Formula, Symmetry, Case, experiment, Functional, Result
Cu3 Pt2 Sr1, P6/mmm, -, -, DFT (PBEsol), lowest optical-branch frequency at the BZ center (negative for an imaginary mode) 70.29 cm⁻¹; phonon resistivity ρ_ph perpendicular to c at T = 300 K 14.50 uOhm cm; phonon resistivity ρ_ph parallel to c at T = 300 K 8.664 uOhm cm; λ_e-ph 0.255; electron MFP at 300 K 12.09 nm
KNa2H3, Immm, -, -, MACE-MPA-0 (machine-learned potential), lowest optical-branch frequency at the BZ center (negative for an imaginary mode) -82.64 cm⁻¹
Pb2 Si3 Sn3, P3m1, "+1% biaxial strain in the (10-10) plane, other dimensions held", -, PET-MAD-S 1.6+D3(BJ) (machine-learned potential), lowest optical-branch frequency at the BZ center (negative for an imaginary mode) 31.77 cm⁻¹
Br1 Cl1 H2 K4, P2/m, +3% biaxial strain in the (001) plane, -, HSE06 hybrid DFT, lowest optical-branch frequency at the BZ center (negative for an imaginary mode) 50.37 cm⁻¹
C15 NbCo₂, Fd3̄m, +1% biaxial strain in the (001) plane, -, HSE06 hybrid DFT, lowest optical-branch frequency at the BZ center (negative for an imaginary mode) -96.90 cm⁻¹
Al1 As2 Ga5 P4, P3m1, -2% uniaxial strain along [11-20], -, PET-OMat-S (machine-learned potential), lowest optical-branch frequency at the BZ center (negative for an imaginary mode) 38.82 cm⁻¹
La3 P2 Te1, Immm, -, -, r2SCAN meta-GGA, lowest optical-branch frequency at the BZ center (negative for an imaginary mode) 71.43 cm⁻¹
Al3 Bi1 Ga1 N3, P3m1, -, -, r2SCAN+rVV10, lowest optical-branch frequency at the BZ center (negative for an imaginary mode) 32.09 cm⁻¹
Ag1 Al1 Au2, Cmmm, -, -, PET-OMAD-S (machine-learned potential), lowest optical-branch frequency at the BZ center (negative for an imaginary mode) -42.62 cm⁻¹
In2Ga2AlAs5, I-4m2, "+1.6% biaxial strain in the (001) plane, other dimensions held", -, PET-OMat-S (machine-learned potential), lowest optical-branch frequency at the BZ center (negative for an imaginary mode) 47.49 cm⁻¹
Br1 Cl3 Cs1 Mg1 Rb1, I4mm, +3% biaxial strain in the (001) plane, -, r2SCAN meta-GGA, lowest optical-branch frequency at the BZ center (negative for an imaginary mode) 46.57 cm⁻¹
Be2 Mg1 S2 Se1, Cc, +2.4% uniaxial strain along [001], -, SG4, lowest optical-branch frequency at the BZ center (negative for an imaginary mode) 85.54 cm⁻¹
S4 Se1 Sn1, P2/m, at 2 GPa, -, rVV10, lowest optical-branch frequency at the BZ center (negative for an imaginary mode) 17.92 cm⁻¹
HfSiC2, Pmc21, -, -, PET-OMAD-S (machine-learned potential), lowest optical-branch frequency at the BZ center (negative for an imaginary mode) 80.02 cm⁻¹
CdI2-type VI2, P-3m1, "+3% uniaxial strain along [1-100], other dimensions held", -, MACE-MPA-0+D3(BJ) (machine-learned potential), lowest optical-branch frequency at the BZ center (negative for an imaginary mode) 93.97 cm⁻¹
MgP2, Pna21, -, -, r2SCAN meta-GGA, lowest optical-branch frequency at the BZ center (negative for an imaginary mode) 67.83 cm⁻¹; isotropic average of the lattice thermal conductivity tensor at 300 K 12.53 W/(m·K); average κ_L at 300 K (isotopically pure) 12.65 W/(m·K)
Ta5Pd2, I4/mmm, +0.8% biaxial strain in the (001) plane, -, MACE-MPA-0 (machine-learned potential), lowest optical-branch frequency at the BZ center (negative for an imaginary mode) 59.74 cm⁻¹
chalcopyrite zinc tin phosphide, -, +3% uniaxial strain along [110], "unstrained ZnSnP2 (I-42d): thermal conductivity = 4.2 W/(m K) (polycrystal, 300 K, flash thermal diffusivity)", r2SCAN meta-GGA, lowest optical-branch frequency at the BZ center (negative for an imaginary mode) 86.61 cm⁻¹; isotropic average of the lattice thermal conductivity tensor at 300 K 31.86 W/(m·K); κ_ph(300 K) perpendicular to the c axis 31.43 W/(m·K); c-axis component of the lattice thermal conductivity tensor at 300 K 32.73 W/(m·K); average κ_L at 300 K (isotopically pure) 35.90 W/(m·K)
Ag1 Ba1 In1 Mg2, I4mm, -, -, PET-OMat-S (machine-learned potential), lowest optical-branch frequency at the BZ center (negative for an imaginary mode) 70.36 cm⁻¹
As3 B4 Ga2 Sb3, P3m1, +2% biaxial strain in the (0001) plane, -, PET-OMat-S (machine-learned potential), lowest optical-branch frequency at the BZ center (negative for an imaginary mode) 44.87 cm⁻¹
Be1 Mg1 S4 Zn2, I4̄2m, -, -, DFT (PBEsol), lowest optical-branch frequency at the BZ center (negative for an imaginary mode) 106.6 cm⁻¹; average high-frequency dielectric constant 5.404; long-wavelength index of refraction (isotropic average) 2.325; optical anisotropy Δn (n_e − n_o) -0.012
F4 La1 Rb1, P4/mmm, -, -, AM05, lowest optical-branch frequency at the BZ center (negative for an imaginary mode) 80.77 cm⁻¹
Cd4 S1 Se3, R3m, -1% biaxial strain in the (0001) plane, -, r2SCAN meta-GGA, lowest optical-branch frequency at the BZ center (negative for an imaginary mode) 27.08 cm⁻¹
Li1 P3 Si2, Imm2, -, -, PBEsol+D3(BJ), lowest optical-branch frequency at the BZ center (negative for an imaginary mode) 54.02 cm⁻¹
Li2 Na2 O4 Sn1, C2/m, -, -, MACE-MPA-0 (machine-learned potential), lowest optical-branch frequency at the BZ center (negative for an imaginary mode) 134.4 cm⁻¹
YNbO4, I41/amd, -, -, DFT (PBEsol), lowest optical-branch frequency at the BZ center (negative for an imaginary mode) 82.95 cm⁻¹; average high-frequency dielectric constant 4.085; long-wavelength index of refraction (isotropic average) 2.021; optical anisotropy Δn (n_e − n_o) 0.163
hexagonal tungsten disilicide, -, +1.6% uniaxial strain along [11-20], -, PET-MAD-S 1.6 (machine-learned potential), lowest optical-branch frequency at the BZ center (negative for an imaginary mode) 145.7 cm⁻¹
lead(II) oxide (PbO), Pnma, -1% biaxial strain in the (100) plane, -, rVV10, lowest optical-branch frequency at the BZ center (negative for an imaginary mode) 14.36 cm⁻¹
As4 Cd2 Ge1 Si1, I4̄, -, -, SG4, lowest optical-branch frequency at the BZ center (negative for an imaginary mode) 38.89 cm⁻¹
HfTiRu2, Fm-3m, -, -, SevenNet-0 (machine-learned potential), lowest optical-branch frequency at the BZ center (negative for an imaginary mode) 91.95 cm⁻¹
Se4 Sn2 Te2 Ti1, C2/m, at 3 GPa, -, rVV10, lowest optical-branch frequency at the BZ center (negative for an imaginary mode) -33.93 cm⁻¹
Co2 Pd7, P3̄1m, -, -, EAM (force field), lowest optical-branch frequency at the BZ center (negative for an imaginary mode) 78.40 cm⁻¹